{"formula": "rock-salt KCl", "xc": "BEEF-vdW", "G_iso [GPa]": 9.63, "E (polycrystalline average) [GPa]": 24.3, "Poisson coefficient ν in the isotropic approximation": 0.262, "C11 [GPa]": 38.9, "C12 [GPa]": 6.1, "C13 [GPa]": 6.1, "experiment": "shear modulus = 10 GPa (cubic, polycrystal, 293 K), Young's modulus = 23 GPa (polycrystal, 298 K), Poisson's ratio = 0.29 (rocksalt), C11 = 40.5 GPa (sylvite, single crystal, 298 K), C12 = 6.8 GPa (single crystal, 298 K)"}
{"formula": "C15 HfV2", "sg": "Fd-3m", "xc": "r²SCAN", "G_iso [GPa]": 35.2, "E (polycrystalline average) [GPa]": 96.0, "Poisson coefficient ν in the isotropic approximation": 0.365, "C11 [GPa]": 152, "C12 [GPa]": 82.4, "C13 [GPa]": 105, "experiment": "Poisson's ratio = 0.37 (300 K, ultrasonic), C11 = 128 GPa (Laves C15, 200 K), C12 = 102 GPa (Laves C15, 200 K)"}
{"formula": "monoclinic CsH₂PO₄", "sg": "P2₁/m, #11", "xc": "rVV10", "G_iso [GPa]": 11.7, "E (polycrystalline average) [GPa]": 30.5, "Poisson coefficient ν in the isotropic approximation": 0.309, "C11 [GPa]": 87.2, "C12 [GPa]": 16.5, "C13 [GPa]": 11.6}
{"formula": "alpha-Mn₂SiO₄", "xc": "rVV10", "G_iso [GPa]": 33.9, "E (polycrystalline average) [GPa]": 88.5, "Poisson coefficient ν in the isotropic approximation": 0.306, "C11 [GPa]": 170, "C12 [GPa]": 72.2, "C13 [GPa]": 36.6, "experiment": "shear modulus = 53.1 GPa (single crystal, 295 K, Brillouin spectroscopy), Poisson's ratio = 0.315 (300 K, isotropic, derived from measured elastic moduli)"}
{"formula": "monoclinic NbSe₃ (niobium selenide)", "sg": "P2₁/m, #11", "xc": "HSEsol", "remark": "perhaps far from converged in the k-mesh", "G_iso [GPa]": 23.6, "E (polycrystalline average) [GPa]": 57.7, "Poisson coefficient ν in the isotropic approximation": 0.223, "C11 [GPa]": 34.0, "C12 [GPa]": 9.8, "C13 [GPa]": 18.7, "experiment": "Young's modulus = 250 GPa (298 K, along chain axis, vibrating reed)"}
{"formula": "orthorhombic Cr₃C₂ (chromium carbide)", "sg": "Pnma, #62", "xc": "LDA", "G_iso [GPa]": 193, "E (polycrystalline average) [GPa]": 494, "Poisson coefficient ν in the isotropic approximation": 0.278, "C11 [GPa]": 561, "C12 [GPa]": 257, "C13 [GPa]": 267, "experiment": "shear modulus = 182 GPa (polycrystal, ultrasonic interferometry), Young's modulus = 373 GPa (orthorhombic, ceramic), Poisson's ratio = 0.22 (orthorhombic)"}
{"formula": "trigonal Pb₅Ge₃O₁₁", "sg": "P3, #143", "xc": "BLYP", "G_iso [GPa]": 17.5, "E (polycrystalline average) [GPa]": 42.8, "Poisson coefficient ν in the isotropic approximation": 0.226, "C11 [GPa]": 55.7, "C12 [GPa]": 20.5, "C13 [GPa]": 8.6, "experiment": "shear modulus = 23.91 GPa (trigonal, single crystal, 298 K, Hill average of single-crystal constants, adiabatic, resonance), Poisson's ratio = 0.249 (trigonal, single crystal, 298 K, Hill average of single-crystal constants, adiabatic, ultrasonic pulse), C11 = 67.8 GPa (298 K, ultrasonic pulse superposition), C12 = 25.7 GPa (298 K, ultrasonic), C13 = 17.9 GPa (298 K, ultrasonic pulse superposition)"}
{"formula": "2H-MoSe₂", "xc": "HSE06+D3", "G_iso [GPa]": 53.7, "E (polycrystalline average) [GPa]": 128, "Poisson coefficient ν in the isotropic approximation": 0.190, "C11 [GPa]": 220, "C12 [GPa]": 47.7, "C13 [GPa]": 16.5, "experiment": "C11 = 191 GPa (single crystal, micro-Brillouin light scattering), C12 = 49 GPa (single crystal, micro-Brillouin light scattering)"}